Computed values

## monoclinic Ag6Mg3P4S16 (space group Pc, No. 7), ion: Mn2+
a hybrid's calculation of manganese's light (HSE06 ΔSCF on r2SCAN+U's structure, scaled to measurement) results
Mn²⁺ emission energy: 1.78 eV

## SrCdB8O14 (space group Pm)
a hybrid's calculation of manganese's light (HSE06 ΔSCF on r2SCAN+U's structure, scaled to measurement) results
Mn²⁺ emission energy: 2.34 eV

## rhombohedral calcium zirconium borate (space group R-3, No. 148)
a hybrid's calculation of manganese's light (HSE06 ΔSCF on r2SCAN+U's structure, scaled to measurement) results
Mn²⁺ emission energy: 2.319 eV

## tetragonal strontium sulfate (space group I4_1/a, No. 88), ion: Mn2+, site: Sr
a hybrid's calculation of manganese's light (HSE06 ΔSCF on r2SCAN+U's structure, scaled to measurement) results
Mn²⁺ emission energy: 2.36 eV

## YCuMg3S5 (space group Pnnm), ion: Mn2+
a hybrid's calculation of manganese's light (HSE06 ΔSCF on r2SCAN+U's structure, scaled to measurement) results
Mn²⁺ emission energy: 1.75 eV

## triclinic Li7Mg8Zn18Ga7O40 (space group P1, No. 1), ion: Mn2+, site: Mg
a hybrid's calculation of manganese's light (HSE06 ΔSCF on r2SCAN+U's structure, scaled to measurement) results
Mn²⁺ emission energy: 2.28 eV

## trigonal CaBe2N2 (space group P-3m1, No. 164)
a hybrid's calculation of manganese's light (HSE06 ΔSCF on r2SCAN+U's structure, scaled to measurement) results
Mn²⁺ emission energy: 1.598 eV